SrRuSbO<sub>6</sub> (space group P312), at 300 K by DFT (r2SCAN) → lattice thermal conductivity (k<sub>L</sub>) 8.0 W/m-K, monoisotopic lattice thermal conductivity 8.1 W/m-K, lattice thermal conductivity including grain-boundary scattering (100 nm grains) 5.5 W/m-K, lattice contribution to the thermal diffusivity 3.6 mm²/s, C<sub>V</sub> 2.19 MJ/(m³ K), heat-capacity-weighted anharmonic phonon linewidth as a percentage of frequency 1.2
LiZn<sub>5</sub>N<sub>4</sub> (space group P-42m), wavelength: 633, thickness: 10 by DFT (r2SCAN) → minimum principal-axis plasma energy ħω_p,min 2.99 eV, ratio of the second-largest to the largest principal plasma energy 1, width of the transparency window above the lowest plasmon 0.00 eV, reflectance at 633 nm 5 %, −ε′/ε″ (633 nm) 0.00, CIE L* 28
Ba<sub>5</sub>Bi<sub>2</sub>O<sub>2</sub> (space group P4/mmm), (102) surface by DFT (r2SCAN) → specific surface energy 0.5 J/m²
NaAgCdS<sub>2</sub> (space group P3m1) by DFT (r2SCAN) → energy above the hull (EAH) 26 meV per atom, cohesive energy E<sub>c</sub> 2.93 eV per atom, calculated density 4.68 g/cm3
Zr<sub>3</sub>Co<sub>2</sub>Cu<sub>3</sub> (space group P-62m), -1.5% uniaxial strain along [0001] by PBEsol+DMFT → calculated band gap E<sub>g</sub> 0.0 eV
LuCo (space group Pm-3m) by DFT (r2SCAN) → maximum on-site magnetic moment 1.32 Bohr magnetons, magnetic polarization J 0.00 T, unsigned degree of spin polarisation at E<sub>F</sub> 0.00 %, energy advantage of parallel spin alignment over the best alternative arrangement -50 meV per magnetic atom
CaPd<sub>3</sub>O<sub>4</sub> (space group Pm-3n), (110) surface by DFT (r2SCAN) → electron work function 4.3 eV
Fe<sub>7</sub>Al<sub>2</sub> (space group P-3m1), (0001) surface, half a layer of Fe termination above Fe and Fe and, on the other side, half a layer of Fe termination above Al by DFT (r2SCAN) → mean specific surface energy 2.52 J/m², average of the principal surface stresses (mean of both faces, tension positive) 1.6 N/m
Ba<sub>3</sub>MgGa (space group Cmcm) by r2SCAN+rVV10 → bare Drude plasma energy 2.50 eV, unscreened plasma energy (minimum over polarisation directions) 1.19 eV, lowest plasmon frequency 7.03 eV, −ε′/ε″ (633 nm) 0.38, opaque-surface solar absorptance α<sub>sol</sub> 41 %, T<sub>vis</sub> of a 10 nm film 33 %
NaNi<sub>2</sub>Al<sub>2</sub>Ge<sub>2</sub>SbO<sub>12</sub> (space group C2) by r2SCAN+U → total magnetic moment per atom 0.0 Bohr magnetons per atom
KCa<sub>2</sub>AtO<sub>6</sub> (space group R3) by DFT (r2SCAN) → average K Bader charge 0.85 e, average Ca Bader charge 1.62 e, average At Bader charge 3.28 e, average O Bader charge -1.23 e
RbVBr3 (space group P63cm), at 300 K by r2SCAN+U+rVV10 → κ<sub>L</sub> along a in a single 100 nm grain 0.26 W/m-K, lattice thermal conductivity κ<sub>L</sub> of an individual 100 nm crystallite along the b axis 0.26 W/m-K, lattice thermal conductivity along the c axis within a single 100 nm grain 1.3 W/m-K
Rb2KAlAs2 (space group Ibam) by r2SCAN+rVV10 → incompressibility 20 GPa
Li<sub>2</sub>TaNbIr<sub>2</sub>Ga<sub>2</sub> (space group R3m) by r2SCAN+rVV10 → total magnetic moment per atom 0.0 Bohr magnetons per atom
CdSe (space group P63/m) by hybrid DFT (HSE06) → calculated direct band gap 1.80 eV, calculated band gap with SOC 1.73 eV [measured: CdSe (P63mc): band gap = 1.7 eV (bulk), band gap = 1.82 eV (8 K, wavelength-modulated reflectivity)]
Ag<sub>2</sub>B<sub>2</sub>SeS<sub>3</sub> (space group C2) by DFT (r2SCAN) → stiffness coefficient c<sub>46</sub> -10.1 GPa
pyrite-type RhTe<sub>2</sub> by DFT-PBEsol → modulus of rigidity 57 GPa, Young's modulus 146 GPa
DyInSe<sub>2</sub> (space group R-3m) by MS0 → average volume per atom 28 Å^3/atom
CuCr<sub>5</sub>S<sub>8</sub> (space group F-43m) by DFT (r2SCAN) → first-neighbor distance r(Cu–S) 2.29 Å, first-neighbor distance r(Cr–S) 2.31 Å
GaIn<sub>2</sub>Sb<sub>3</sub> (space group P3m1) by DFT-PBEsol → E<sub>f</sub> -0.1 eV per atom
La<sub>6</sub>BiAs<sub>2</sub>Te<sub>3</sub> (space group C2/m) by r2SCAN+rVV10 → calculated band gap E<sub>g</sub> 0.0 eV
Sr<sub>3</sub>AsN (space group P2<sub>1</sub>/m) by r2SCAN+rVV10 → energy above the hull (EAH) 130 meV per atom, cohesive energy E<sub>c</sub> 3.75 eV per atom, calculated density 3.75 g/cm3
Mg5Pd4Al4 (space group I4/m) by DFT (r2SCAN) → bare Drude plasma energy 4.42 eV, unscreened plasma energy (minimum over polarisation directions) 3.74 eV, lowest plasmon frequency 13.95 eV, −ε′/ε″ (633 nm) 0.81, opaque-surface solar absorptance α<sub>sol</sub> 26 %, T<sub>vis</sub> of a 10 nm film 22 %
ScHf<sub>2</sub>N<sub>2</sub> (space group Immm) by DFT-PBEsol → isotropic aggregate V<sub>P</sub> 5.654 km/s, transverse elastic wave velocity in the polycrystal 3.326 km/s, elastic Debye temperature θ<sub>D</sub> 458.1 K
SrCuSn<sub>3</sub> (space group Cmcm) by DFT (r2SCAN) → hyperbolic bandwidth 0.00 eV, avg. Im ε<sub>inter</sub> for λ from 800 to 2500 nm 35
GdAg<sub>8</sub>In<sub>7</sub>Te<sub>12</sub>Se<sub>4</sub> (space group P1) by hybrid DFT (HSE06) → calculated band gap E<sub>g</sub> 1.1 eV
amorphous Co60B29Al11 by DFT (r2SCAN) (remark: a learned potential made the glass) → isochoric specific heat capacity from harmonic phonons at 100 K 0.220 J g⁻¹ K⁻¹, isochoric specific heat capacity from harmonic phonons at 150 K 0.331 J g⁻¹ K⁻¹, isochoric specific heat capacity from harmonic phonons at 200 K 0.405 J g⁻¹ K⁻¹, isochoric specific heat capacity from harmonic phonons at 250 K 0.455 J g⁻¹ K⁻¹, isochoric specific heat capacity from harmonic phonons at 300 K 0.489 J g⁻¹ K⁻¹, isochoric specific heat capacity from harmonic phonons at 400 K 0.531 J g⁻¹ K⁻¹
Th(BH4)3 (space group Fm-3c) by DFT (r2SCAN) → number of electrons in occupied 1s states per H atom 0.9, occupied H 1s band centre relative to E<sub>F</sub> -7.27 eV
CuAuSeS<sub>3</sub> (space group P2<sub>1</sub>/m) by DFT (r2SCAN) → average volume per atom 20 Å^3/atom
ThSiSe (space group I4/mmm) by r2SCAN + spin-orbit coupling (remark: The undoped crystal's own electrons and holes change the coefficient by 10 μV/K or more up to 10²⁰ per cm³ at 300 K, up to 10²¹ at 600 K and up to 10²¹ at 900 K, and the second set's often at heavier doping and lower temperature too. Those values hang on the overlap, and on giving electrons and holes the same relaxation time. r2SCAN can close a real gap. HSE06 gives these bands no gap) → intrinsic Seebeck coefficient at 900 K 24 μV K⁻¹
AgCuHgSnS<sub>4</sub> (space group I-4) by DFT (r2SCAN) → average second-order on-site IFC of Ag atoms 46 N/m, average second-order on-site IFC of Cu atoms 62 N/m, average second-order on-site IFC of Hg atoms 59 N/m, average second-order on-site IFC of Sn atoms 200 N/m, average second-order on-site IFC of S atoms 124 N/m
Zr2Nb2CoIrSi4 (space group C222) by DFT-PBEsol → lowest zone-center optical phonon frequency (negative if imaginary) 34.69 cm-1